crystal	symmetry	case	theory	remark	maximum zone-center phonon frequency (no LO-TO splitting) [1/cm]	lab value
CaAu2Sn2	#11	same cell size and shape as BaAu2Sn2	PBEsol	without LO-TO splitting	157	-
GaS	R-3m	-1.5% uniaxial strain along [0001]	r²SCAN+D3(BJ)	without LO-TO splitting	369	GaS (3R rhombohedral R-3m): highest zone-centre phonon = 362 cm⁻¹ (film, Raman)
SnSiSSe3	#11	-	PET-OMAD-S+D3(BJ) (machine-learned potential)	doubtful: it relaxed to a cell whose proportions differ from the given one's by over 8%; without LO-TO splitting	422	-
AgAlSe2O8	#12	-	SevenNet-0 (machine-learned potential)	without LO-TO splitting	896	-
ZrFe6Ge6	#191	-	r²SCAN	without LO-TO splitting	323	-
ScAl6N7	#173	-	r²SCAN	without LO-TO splitting	806	-
Lu3TaO7	#20	-	r²SCAN	without LO-TO splitting	912	-
Y3InN	#221	-	HSE06	without LO-TO splitting	407	-